Simulation summary

At the PET-MAD-S 1.6 (machine-learned potential) level, Ti3NiS6 (R-3) (+1.6% biaxial strain in the (0001) plane) shows a volume of 17 Å³/atom. Measurements on unstrained Ti3NiS6 (R-3) find a volume of 16.95 Å³/atom (diffraction).

According to DFT (PBEsol), tetragonal PdPtFe₂SiGe (P4mm, #99) (1/1 superlattice) has a volume of 13 Å³/atom.

At the DFT (PBEsol) level, cubic Hf₂Sc₆N (Fm3̄m, #225) shows a volume of 20 Å³/atom.

According to DFT (r2SCAN), tetragonal Sn₂Cd₄Sr (P4₂/mnm, #136) has a volume of 27 Å³/atom.

According to DFT (r2SCAN), tetragonal SnYLa₂N (P4/mmm, #123) has a volume of 25 Å³/atom.

At the DFT (r2SCAN) level, tetragonal Sn₂Pt₅ (P4/mmm, #123) (uniaxially strained by +1% along [110]) shows a volume of 18 Å³/atom.

At the DFT (r2SCAN) level, monoclinic Pt₆CoMo (C2/m, #12) shows a volume of 15 Å³/atom.

According to hybrid DFT (HSE06), monoclinic SnLa₂Te (C2/c, #15) has a volume of 35 Å³/atom.

According to DFT (r2SCAN), tetragonal PdK₂Si₅S₁₂ (I4/mcm, #140) has a volume of 28 Å³/atom.

At the PET-MAD-S 1.6 (machine-learned potential) level, monoclinic Zn₃SSeTe (Cm, #8) shows a volume of 23 Å³/atom.

At the DFT (r2SCAN) level, trigonal MgCdSSe (P3m1, #156) shows a volume of 26 Å³/atom.

At the hybrid DFT (HSE06) level, monoclinic ScMnMg₃N₄ (P2₁/m, #11) shows a volume of 12 Å³/atom.

At the PET-OMAD-S (machine-learned potential) level, monoclinic LaSr₂NaSe₄ (P2/m, #10) ((001) in-plane biaxial strain of -1.5%) shows a volume of 28 Å³/atom.

At the DFT (r2SCAN) level, TlNO2 (P3121) shows a volume of 16 Å³/atom.

According to r2SCAN+D3(BJ)-ATM, tetragonal ScGe₂TaO₈ (I4̄, #82) has a volume of 10 Å³/atom.

At the EAM (force field) level, hexagonal Al₃NiTa₂ (P6₃/mmc, #194) (remark: doubtful: it relaxed to a cell whose proportions differ from the given one's by over 8%) shows a volume of 16 Å³/atom.